Computed values

| compound | symmetry | system | functional | volume [Å³ per atom] | experimental value |
|---|---|---|---|---|---|
| In₇Sn₅ | Pmm2, no. 25 | - | r2SCAN | 26.9 | - |
| FeNb₂TaZr₂ | C2/m, no. 12 | - | MACE-MPA-0 (machine-learned potential) | 18.7 | - |
| F₁₂H₂Na₂O₂P₂ | P1̄, no. 2 | - | r2SCAN+rVV10 | 11.3 | - |
| Bi₂KMg₂Rb | P4mm, no. 99 | - | r2SCAN+rVV10 | 34.2 | - |
| InLuSe₂ | R3m, no. 160 | - | r2SCAN | 27.6 | - |
| Ag5SbO4 | C2/m | - | r2SCAN | 14.2 | - |
| Nb2N | P-3m1 | - | rev-vdW-DF2 | 13.6 | - |
| F₅HgZn | C2/c, no. 15 | - | r2SCAN | 14.1 | - |
| HfS₄Sn | P2/m, no. 10 | - | HSE06+D3 | 21.7 | - |
| NpTiS3 | Pnma | - | r2SCAN | 19.3 | - |
| InSbSn | I4mm, no. 107 | - | PET-OMat-S (machine-learned potential) | 28.6 | - |
| NbAlN2 | P3m1 | - | HISS+SOC | 11.7 | - |
| Cu₂Mg₃PtY₃ | P6̄2m, no. 189 | - | r2SCAN | 21.4 | - |
| InAlSb (In content 24.4%) | F4̄3m, no. 216 | chemically disordered alloy | r2SCAN+rVV10 | 30.4 | - |
| AgCuGeHgS₄ | I4̄, no. 82 | - | LDA | 20.3 | - |
| Cl₇Li₂Mn₂ | C2/m, no. 12 | - | r2SCAN+U+rVV10 | 24.4 | - |
| alpha-Fe2O3 | R-3c | at 10 GPa | rigid-ion Morse (force field) | 9.1 | Fe2O3 (R-3c) at ambient pressure: volume 10.06 Å³/atom (diffraction) |
| Ag7Ga | Pmmm | - | PBEsol | 16.5 | - |
| cubic antiperovskite CuMn₃N | - | - | r2SCAN | 12.2 | - |
| Hg2Mg4SeTe5 | P3m1 | -1.6% uniaxial strain along [11-20] | PBEsol | 32.6 | - |
| AsLaO₄ | I4₁/amd, no. 141 | - | r2SCAN | 15.0 | - |
| CFeY₂Zn | P4/mmm, no. 123 | - | r2SCAN | 18.4 | - |
| CaScSn₆ | P4/mmm, no. 123 | - | r2SCAN | 25.4 | - |
| IrSi₃Y | I4mm, no. 107 | - | r2SCAN | 17.1 | - |